First-principles data

- Si5GeSn4 in R3m, +1% biaxial strain in the (10-10) plane: PET-MAD-S 1.6 (machine-learned potential) V/N 26.5 Å^3/atom
- triclinic C$_{46}$H$_{54}$Si$_{2}$ in No. 2, at p = 2 GPa: PET-MAD-S 1.6+D3(BJ) (machine-learned potential) V/N 8.2 Å^3/atom; vs experiment: C46H54Si2 (P-1) at ambient pressure: volume = 9.48 Å³/atom (123 K, diffraction)